Calculated properties

VASP (PBEsol with hybrid band edges) gives a crystal of SnS grown at anion share 1 and a temperature of 275 °C, with sodium doping of 10^18.2 per cm³ (remark: in holes, at the solubility limit) a log10 of the maximum achievable doping in cm⁻³ of 19.61.

r2SCAN+rVV10 predicts that Na5Bi4Se9 [C2/m] has a ρ of 5.89 g/cm3, a decomposition energy (negative if stable) of 36 meV atom⁻¹, a crystal binding energy relative to isolated atoms of 3.07 eV atom⁻¹ and a DOS at the Fermi level of 0.48 per eV per atom.

PBEsol predicts that β-quartz SiO₂ (+3% biaxial strain in the (10-10) plane) has a calculated min. direct gap of 5.353 eV. As measured, unstrained SiO2 (P42/mnm) has an optical gap of 8.75 eV (single crystal, 290 K, optical absorption threshold).

PBE gives LuZrCl₇ [C2/m] a ρ of 2.72 g/cm3, a decomposition energy (negative if stable) of 4 meV atom⁻¹ and a crystal binding energy relative to isolated atoms of 4.31 eV atom⁻¹.

r2SCAN predicts that CaPdIn [P-62m] has a ρ of 6.42 g/cm3, a decomposition energy (negative if stable) of 23 meV atom⁻¹, a crystal binding energy relative to isolated atoms of 3.61 eV atom⁻¹ and a DOS at the Fermi level of 0.59 per eV per atom.

r2SCAN+U+rVV10 gives K3Mo2Cl9 [R3] a ρ of 2.83 g/cm3 and a decomposition energy (negative if stable) of 24 meV atom⁻¹.

RPBE gives ZnSe [P4₂/mnm] (remark: doubtful: it includes the strain energy of another functional's geometry) an E_f of -0.65 eV atom⁻¹. In experiments on ZnSe (F-43m), the formation enthalpy is -160 kJ/mol (298 K, thermochemical tables).

r2SCAN+rVV10 predicts that RbAgCuF₆ [C2/c] has a decomposition energy (negative if stable) of 4 meV atom⁻¹.